MgHfO$_3$ (magnesium hafnate) (space group C2/m) was studied in B3LYP, where its calculated E$_g$ (direct) equals 5.924 eV.
cubic lithium sulphide (-2.4% (111) biaxial strain) was studied in GW (G0W0@PBE), where its calculated E$_g$ (direct) equals 6.173 eV.
Ti2Pt2GeSi (space group R3m) was studied in GGA-PBE, where its calculated E$_g$ (direct) equals 1.194 eV.
KLiSe (space group P4/nmm) (using the KLiTe cell parameters) was studied in PBE0@PBE, where its calculated E$_g$ (direct) equals 3.541 eV.
zinc-blende ZnSe was studied in r²SCAN, where its calculated E$_g$ (direct) equals 1.875 eV. In experiments on it, the band gap is 2.67 eV (zincblende).
TiSi$_2$O$_6$ (space group C2) (-0.5% (100) biaxial strain) was studied in HSE, where its calculated E$_g$ (direct) equals 6.088 eV.
Within MS2, Li$_3$Sb (lithium antimonide) (space group Fm-3m) ((001) biaxial strain, ε$_∥$ = +1.6%, ε$_⊥$ = 0) is found to have a calculated E$_g$ (direct) of 2.713 eV. In experiments on Li3Sb (Fm-3m), the smallest direct gap is 3.1 eV (film, optical).
An isolated sheet of CdI$_2$ (cadmium(II) iodide) (+4% equibiaxial in-plane strain) was studied in HSEsol, where its calculated E$_g$ (direct) equals 3.680 eV.
Within PBE0@PBE, Al$_2$Te$_3$ (aluminium telluride) (space group Cc) is found to have a calculated E$_g$ (direct) of 2.756 eV. Measurements on Al2Te3 (hexagonal, P63mc) find a band gap of 2.3 eV.
zinc-blende InP (space group F-43m) was studied in GW (G0W0@PBE), where its calculated E$_g$ (direct) equals 1.169 eV. In the lab, InP (F-43m) shows a band gap of 1.35 eV (cubic (-43m)).
stishovite (SiO2) (space group P42/mnm) was studied in GW (G0W0@PBE), where its calculated E$_g$ (direct) equals 8.168 eV. As measured, it has an optical gap of 8.75 eV (single crystal, 290 K, optical absorption threshold).
rock-salt potassium fluoride (external pressure of 6 GPa) was studied in GW (G0W0@PBE), where its calculated E$_g$ (direct) equals 10.57 eV. Experimentally, KF (Fm-3m) at ambient pressure has an optical gap of 9.8 eV (lowest absorption peak).
Within LDA, Sc3InN4 (space group R-3m) (-4.5% uniaxial strain along [0001], other dimensions held) is found to have a calculated E$_g$ (direct) of 1.659 eV.
Within LDA, Al$_2$PSb (space group R3m) (+0.5% (0001) biaxial strain) is found to have a calculated E$_g$ (direct) of 0.244 eV.
Ge$_3$Si$_{11}$ (space group R3m) (uniaxial [0001] strain of -1%) was studied in revTPSS, where its calculated E$_g$ (direct) equals 0.983 eV.
A thin (001)-oriented layer of ZnSnO$_3$ (zinc metastannate) (~12 Å thick, outermost O replaced by S) was studied in GGA-PBEsol, where its calculated E$_g$ (direct) equals 0.298 eV.
B$_3$N$_2$P (space group I-4m2) was studied in GGA-PBEsol, where its calculated E$_g$ (direct) equals 1.464 eV.
Li$_2$ZrN$_2$ (lithium zirconium nitride) (space group P-3m1) (uniaxial [11-20] strain of -1%) was studied in GW (G0W0@PBEsol), where its calculated E$_g$ (direct) equals 3.269 eV.
zinc-blende gallium(III) arsenide (space group F-43m) (external pressure of 1 GPa) was studied in GGA-PBEsol, where its calculated E$_g$ (direct) equals 0.480 eV. As measured, GaAs (zincblende, F-43m) at ambient pressure has a band gap of 1.42 eV (298 K).
Within r²SCAN, GaAl$_2$NP$_2$ (space group P3m1) (-2.25% (0001) biaxial strain) is found to have a calculated E$_g$ (direct) of 0.393 eV.
Within GW (G0W0@PBE), BN (space group F-43m) (+2% biaxial strain in the (110) plane) is found to have a calculated E$_g$ (direct) of 10.39 eV. When BN (hexagonal layered, P63/mmc) is measured, the smallest direct gap is 6.36 eV (film, 300 K, photocurrent excitation spectroscopy).
ZrOS (space group P213) was studied in LDA, where its calculated E$_g$ (direct) equals 2.995 eV.
A (010) slab of Mg$_2$SnO$_4$ (magnesium orthostannate) (space group Pbam) (9.8-Å-thick slab) was studied in PBE0@PBE, where its calculated E$_g$ (direct) equals 5.613 eV.
BaHgGeSe$_4$ (space group Ama2) was studied in r²SCAN, where its calculated E$_g$ (direct) equals 1.639 eV. In experiments on BaHgGeSe4 (Ama2), the band gap is 2.49 eV (powder).